Simulation summary

Q: What does DFT-r2SCAN give for Fe6Ga6Y (Immm)?
A: The total magnetic moment per atom is 1.0 Bohr magnetons per atom.
In the lab, Fe6Ga6Y (alloy, I4/mmm) shows a saturation moment per atom of 0.6615 μB (magnetization).

Task: estimate the r2SCAN+rVV10 result for Hf3Se3S2Te (P1).
Answer: formation enthalpy -1.6 eV atom⁻¹

Task: estimate the LDA (VWN) result for Ag3LaO4 (Pm-3n).
Answer: DOS within ~0.4 eV of E_F 0.342 states/eV per atom

Q: What does DFT-r2SCAN give for BCaRu2Zn2 (P4/mmm) (remark: metallic, and in good metals electrons carry most of the heat)?
A: The κ_el at room temperature from the Wiedemann–Franz relation is 14 W/(m·K), the bulk modulus divided by modulus of rigidity is 2.27, the longitudinal sound velocity is 5.33 km s⁻¹, the transverse speed of sound is 2.81 km s⁻¹, the v_m is 3.14 km s⁻¹, the T_D is 373 K and the minimum lattice thermal conductivity κ_min is 0.97 W/(m·K).

Task: estimate the SevenNet-l3i5 (machine-learned potential) result for K2PdO3 (C2/m).
Answer: formation enthalpy -0.8 eV atom⁻¹

Q: What does HSE06+D3 give for zinc-blende MgSe (F-43m)?
A: The computed lowest direct bandgap is 3.82 eV, the ρ_calc is 3.40 g cm⁻³ and the E_compound − E_competing phases is 92 meV/atom.
Measurements on MgSe (F-43m) find a band gap of 4.0 eV (zincblende). Measurements on MgSe (phase not stated) find a density of 4.268 g/cm³.

Q: What does HSE06 + SOC give for In5Sr3 (Cmcm)?
A: The intrinsic σ/τ along c at room temperature is 94 ×10¹⁸ per Ω m s, the intrinsic σ/τ along c at 600 K is 92 ×10¹⁸ per Ω m s and the intrinsic σ/τ along c at 900 K is 91 ×10¹⁸ per Ω m s.

Task: estimate the r2SCAN+rVV10 result for BrCl5Ru (C2/c).
Answer: energy above the hull (EAH) 17 meV/atom, cohesive energy 2.69 eV atom⁻¹ and ρ_calc 3.35 g cm⁻³

Q: What does DFT-r2SCAN give for pyrite-type N2Si?
A: The fixed-lattice dE_VBM/dT at room temperature is 0.08 meV/K, the shift of the valence band top due to zero-point vibrations in a fixed cell is 186 meV and the fixed-lattice ΔE_VBM(300 K) is 194 meV.

Task: estimate the r2SCAN+rVV10 result for Pt2SSe5V (P3m1).
Answer: total magnetic moment per atom 0.1 Bohr magnetons per atom

Task: estimate the HSE06+D3(BJ) result for a neutral Se-on-Te antisite (Se_Te) (site 1 of 2) in ordered In0.25Ga0.75Te0.25Se0.75 (P1) (32-atom cell, from the pure elements) (remark: doubtful: it includes the strain energy of another functional's geometry).
Answer: formation enthalpy -0.5 eV

Q: What does PET-OMat-S (machine-learned potential) give for Fe2MnNZn (P4/mmm)?
A: The frequency of the lowest Γ-point optical mode (negative values denote imaginary frequencies) is 161.1 1/cm.